Calculated properties

BeAl2SiN4 [I-42m]; r2SCAN meta-GGA; average volume per atom 9.4 Å³/atom
tetragonal ZrVSn [No. 129]; HSE06 hybrid DFT; average volume per atom 19.3 Å³/atom
tetragonal La4RhIn3 [No. 123]; r2SCAN meta-GGA; average volume per atom 28.7 Å³/atom
Si7C [P-4m2]; optB88-vdW; average volume per atom 18.1 Å³/atom
monoclinic Ba4RhAsBr2 [No. 10]; WC; average volume per atom 34.7 Å³/atom
K3Th2NpN6 [C2/m]; r2SCAN meta-GGA; average volume per atom 18.3 Å³/atom
orthorhombic ZrNbSi2 [No. 26]; r2SCAN meta-GGA; average volume per atom 16.4 Å³/atom
Mg3Al14O24 [Cm]; r2SCAN meta-GGA; average volume per atom 9.4 Å³/atom
orthorhombic PtGe3O8 [No. 65]; HSE06 hybrid DFT; average volume per atom 9.6 Å³/atom
trigonal Bi2STeCl2 [No. 156]; DFT-LDA; average volume per atom 28.6 Å³/atom
1T-PdTe2; r2SCAN meta-GGA; average volume per atom 25.1 Å³/atom; vs lab value: volume = 23.90 Å³/atom (113 K, diffraction)
Cd4SeTe3 [P3m1]; HSE12; average volume per atom 33.6 Å³/atom
chalcopyrite ZnSnAs2; DFT (PBEsol); average volume per atom 25.0 Å³/atom; vs lab value: volume = 25.04 Å³/atom (diffraction)
trigonal B4NP2As [No. 156], at 7.5 GPa; DFT (PBEsol); average volume per atom 10.3 Å³/atom
trigonal BaCaAu2P2 [No. 164]; r2SCAN meta-GGA; average volume per atom 23.1 Å³/atom
monoclinic Ba4Mg4SiGe3 [No. 6]; r2SCAN meta-GGA; average volume per atom 28.2 Å³/atom